DFT results

Calculations on Ga6MnCu5O13 (P-6m2) with r²SCAN+U yield a maximum local moment m_max of 2.80 Bohr magnetons, a magnetic polarization J of 0.00 T, a Fermi-level spin polarization magnitude of 0.00 % and a lowest energy among non-FM spin configurations, referenced to FM of -205 meV per magnetic atom.
With DFT-r2SCAN, we obtain for GaSb3P6O24 (R3) a phonon free energy Fph(50 K) of 96 meV/atom, a phonon free energy Fph(100 K) of 95 meV/atom, a phonon free energy Fph(200 K) of 88 meV/atom, a phonon free energy Fph(298 K) of 75 meV/atom, a phonon free energy Fph(600 K) of 5 meV/atom and a phonon free energy Fph(1000 K) of -138 meV/atom.
With DFT-r2SCAN, we obtain for ErSF (P4/nmm) (at 300 K) a lattice thermal conductivity of 5.0 W m⁻¹ K⁻¹, a phonon thermal conductivity of the isotopically pure crystal of 5.0 W m⁻¹ K⁻¹, a lattice thermal conductivity κL for 100 nm grains of 3.6 W m⁻¹ K⁻¹, a lattice thermal diffusivity of 2.1 mm²/s, a constant-volume heat capacity of 2.38 MJ/(m³ K) and a heat-capacity-weighted anharmonic linewidth-to-frequency ratio in percent of 2.6.
With DFT-r2SCAN, we obtain for Li8TaNb7O24 (R3) an average linear thermal expansivity at T = 300 K of 11.9 ppm/K, a linear thermal expansivity α averaged over the range 300–1000 K of 13.9 ppm/K, a coefficient of thermal expansion at 300 K in the full quasiharmonic approximation of 12.7 ppm/K, an average Gruneisen parameter at 300 K of 1.35, a rate of pressure rise with temperature at constant volume at 300 K of 4.0 MPa/K and a ZPE-induced relative change in equilibrium volume of 1.09 % of volume.
With DFT-r2SCAN, we obtain for Ca2Zn3Si (Fmmm) an unscreened Drude plasma energy of 3.45 eV, a minimum Drude plasma frequency over polarization directions of 3.36 eV, a first (lowest) plasmon energy of 12.74 eV, a plasmonic quality factor −ε1/ε2 at 633 nm of 0.33, a percentage of solar radiation absorbed by an opaque slab of 40 % and a visible light transmittance of a 10 nm film of 30 %.
Calculations on CaLaCuGa (F-43m) with vdW-DF-C09 yield a minimum optical phonon frequency ω_min at the Γ point (imaginary modes negative) of 96.68 cm⁻¹.
Calculations on 2H-BaNiO3 (P63/mmc) (-2% uniaxial strain along [0001]) with r²SCAN+rVV10 yield a cell volume per atom of 12.8 Å³ per atom. In the lab, unstrained BaNiO3 (P63/mmc) shows a volume of 13.20 Å³/atom (diffraction).
Calculations on Ti4GeN3 (P63/mmc) with DFT-r2SCAN yield an imaginary part of the interband dielectric function at 3 eV of 7.0 and an imaginary part of the interband dielectric function at 5 eV of 8.7.
With DFT-PBEsol, we obtain for HfZr2PdNi3Sb4 (Pm) (+1.6% biaxial strain in the (001) plane) a density of states N(E) averaged over approximately EF ± 0.4 eV of 0.498 states/eV per atom, a strain-induced change in total energy of 4.765 meV/atom and a mean in-plane stress (negative in compression) of 2.507 GPa.
Calculations on a cubic Au (111)/trigonal GaAsO4 (0001) junction, fit 3 with r²SCAN+rVV10 (remark: this method failed a lab check: work of separation) yield a work of separation W_sep of 0.897 J m⁻².
Calculations on B33 HfPt (Cmcm) with DFT-r2SCAN yield a nearest-neighbour bond length d(Hf–Pt) of 2.74 Å.
With DFT-r2SCAN, we obtain for GaIn2Ti3 (Cmmm) a calculated bandgap energy of 0.00 eV.
With DFT-r2SCAN, we obtain for CoNiAsO6 (P-31c) a ΔHf of -1.12 eV atom⁻¹.
Calculations on PtSi2 (Fm-3m) with OFR2 yield a cell volume per atom of 15.9 Å³ per atom.
Calculations on ferrous carbonate (C2/c) (at 300 K) with r²SCAN+U yield a cubic-to-harmonic force ratio in percent at classical thermal displacements of 13, a % of heat-carrying phonon scattering from 4ph processes of 8 and a tunnelling contribution as a percentage of thermal conductivity of 5.
Calculations on Rb2VCl5F (I4mm) with r²SCAN+U+rVV10 yield an electron DOS effective mass of 6.0 m0, an effective density of states in the conduction band at 300 K of 3.7e+20 per cm³, an energy offset of the next same-spin conduction band of 0.01 eV, a hole mass of 13 m0, a hole density-of-states effective mass of 8.6 m0 and a Nv at 300 K of 6.3e+20 per cm³.
With DFT-r2SCAN, we obtain for Y2Pt9Al16 (Immm) a N(EF) including spin-orbit coupling of 0.25 per eV per atom and an E_coh (SOC) of 5.20 eV atom⁻¹.
Calculations on TiCoSe4 (P2/m) with r²SCAN+rVV10 yield a mean atoms-in-molecules (AIM) charge on Co of 0.57 e, a mean atoms-in-molecules (AIM) charge on Ti of 1.68 e and a mean atoms-in-molecules (AIM) charge on Se of -0.56 e.
Calculations on lithium on the zinc site (Li_Zn) in Zn4B6O13 (I-43m) (in the growth that favours it most) with r²SCAN with HSE06 band edges (remark: further charges may be stable) yield a defect formation energy at the valence band maximum (q = 0) of 1.36 eV and a defect formation energy at the valence band maximum (q = -1) of 2.97 eV.
Calculations on Fm-3m NaI(100) on F-43m AgI(100) with r²SCAN+rVV10 with HSE06 band edges yield a valence-band edge of the film above that of the substrate of -1.13 eV and a conduction-band edge of the film above that of the substrate of 1.06 eV.
Calculations on BaV3(BO3)4 (P1) with r²SCAN+U yield a magnetic Curie temperature of 57 K, a T_ord (mean field) of 120 K, a Curie-Weiss temperature θCW of 79 K, a width of the magnon spectrum of 117 meV, a magnon stiffness of 43 meV Å² and a micromagnetic exchange constant of 0.41 pJ/m.
Calculations on NH4CN7 (P21) with r²SCAN+rVV10 yield a ΔHf of 0.13 eV atom⁻¹.
With r²SCAN+rVV10, we obtain for PbTe2 (Pa-3) a phonon free energy Fph(50 K) of 11 meV/atom, a phonon free energy Fph(100 K) of -1 meV/atom, a phonon free energy Fph(200 K) of -41 meV/atom, a phonon free energy Fph(298 K) of -93 meV/atom, a phonon free energy Fph(600 K) of -296 meV/atom and a phonon free energy Fph(1000 K) of -626 meV/atom.
Calculations on TiHf2Te6 (P-31m) with r²SCAN-L yield a density of states N(E) averaged over approximately EF ± 0.4 eV of 0.422 states/eV per atom.